Calculated properties

When Tl6SI4 (P4/mnc) is calculated with BLYP (remark: it relaxed far from the starting structure), the formation energy is -0.7 eV per atom. In experiments on Tl6SI4 (P4/mnc), the formation enthalpy is -595 kJ/mol (at 298 K, by electromotive force measurements). We ran PBE0+SOC on BaO3 (Aea2) (at 5 GPa) and found that its lowest optical phonon at the zone centre (negative if imaginary) is 24.83 cm⁻¹. We ran PET-OMat-S (machine-learned potential) on L12 AuNi3 and found that its lowest optical phonon at the zone centre (negative if imaginary) is 134.9 cm⁻¹. When spinel ZnSc2Te4 is calculated with r²SCAN+rVV10, the reflectance (450 nm) is 30 %, the reflectance (550 nm) is 40 %, the reflectance (633 nm) is 41 % and the reflectance (650 nm) is 41 %. We ran r²SCAN+U on EuNpO4 (R-3m) and found that its formation energy is -3.4 eV per atom. When ordered Sr0.5Ca0.5Pd (P4/mmm) is calculated with r2SCAN meta-GGA, the resistivity times mean free path along worst axis is 26.3 ×10⁻¹⁶ Ω m². When Ca2Pd3Bi4 (I4/mmm) is calculated with r²SCAN+rVV10, the permittivity at 633 nm (ε1) is -6.7 and the permittivity at 633 nm (ε2) is 11. We ran r2SCAN meta-GGA on Y2CTe (R-3m) and found that its volume is 22 Å³ per atom. We ran r2SCAN meta-GGA on CuZrTiS4 (Imma) and found that its log moment slope with log volume is 2.53 and its hydrostatic bulk modulus is 93.5 GPa. When an I-for-Br substitution in Sr2CuO2Br (R-3m) (1 in 4) is calculated with DFT (PBEsol), the theoretical widest gap near the Fermi level is 2.401 eV and the theoretical gap between filled and empty levels is 2.401 eV. When MnFe6Co5 (Cmmm) is calculated with r2SCAN meta-GGA, the resistivity times mean free path along worst axis is 13.6 ×10⁻¹⁶ Ω m² and the spin polarisation of current is 80 %. When KSrFeCl5 (C2/c) is calculated with r²SCAN+U+rVV10, the Curie Weiss temperature is -1.0 K. We ran r2SCAN meta-GGA on Mg2PdBi2 (Ibam) and found that its bulk modulus is 50 GPa. When Sc2CrRe3 (R-3m) is calculated with r2SCAN meta-GGA, the sizes of spin moments (with spin-orbit coupling, Cr) is 2.16 μB. When MgO (Ibam) is calculated with r2SCAN meta-GGA, the volume is 11 Å³ per atom. Experimentally, MgO (Fm-3m) has a volume of 9.28 Å³/atom (77 K, diffraction). We ran r²SCAN+rVV10 on Cu(001) on SiO2(0001) (quartz structure) (remark: this method failed a lab check: a work of adhesion's change between two substrates) and found that its work of separation is 0.330 J/m², its work of adhesion (at most twice the metal's surface energy) is 0.329 J/m² and its contact angle is 147 degrees. Experimentally, Cu on SiO2 has a work of adhesion of 0.5 J/m² (1423 K, liquid metal, contact angle).